Calculated properties

Task: estimate the DD-r2SCANH with spin-orbit coupling result for cesium tetrabromopalladate(II) in P4/mmm.
Answer: difference between the lowest direct and fundamental band gaps (E_dir − E_g) in DD-r2SCANH 0.04 eV

Q: What does GGA-PBEsol give for ditantalum silicide in I4/mcm (+1% (110) biaxial strain)?
A: The length of lattice vector a is 6.146 Å, the c-axis lattice parameter is 5.090 Å, the mass density is 13.48 g cm⁻³, the mean NN distance is 2.601 Å, the distance from tantalum to the closest atom in its first coordination shell is 2.617 Å and the d_max from Ta to its first coordination shell is 3.280 Å.
Experiment gives unstrained Ta2Si (I4/mcm) a density of 13.54 g/cm³ (X-ray). Experiment gives unstrained Ta2Si (tetragonal, I4/mcm) a = 6.157 Å.

Q: What does r2SCAN+rVV10 give for PdS2Cl6 in P-1?
A: The atomic volume is 25 A^3/atom.

Task: estimate the r2SCAN+rVV10 result for RbNi2S3 in R-3m.
Answer: magnetic moment 0.0 μB per atom

Q: What does r²SCAN give for ScGeSbO6 in P321?
A: The mass density is 5.77 g cm⁻³, the energy relative to competing phases is 49 meV per atom and the cohesive energy (E_coh) is 5.33 eV/atom.

Q: What does G0W0 from r2SCAN give for ScAl3O3N2 in P63mc?
A: The smallest direct quasiparticle gap from G0W0 on top of r2SCAN is 6.73 eV and the ΔE_g (direct minus fundamental, G0W0 from r²SCAN) is 0.41 eV.

Q: What does GGA-PBE give for the WMoN2 (100) surface in Imm2 (film 7.2 angstroms in thickness)?
A: The vacuum work function is 4.4 eV.

Q: What does GGA-PBE give for hexagonal diamond Si in P63/mmc?
A: The polycrystalline shear modulus in the Voigt-Reuss-Hill approximation is 61.59 GPa, the Young's modulus (Voigt–Reuss–Hill average) is 150.0 GPa, the ΔE vs. the cubic diamond phase is 10.82 meV per atom, the Poisson's ratio (Voigt–Reuss–Hill average) is 0.218 and the empirical Vickers hardness estimate is 9.300 GPa.
In the lab, Si (Fd-3m) shows a shear modulus of 66.5 GPa, a Young's modulus of 161 GPa (polycrystal) and a microindentation hardness of 1150 kgf/mm². In the lab, Si (cubic, Fd-3m) shows a Poisson's ratio of 0.28.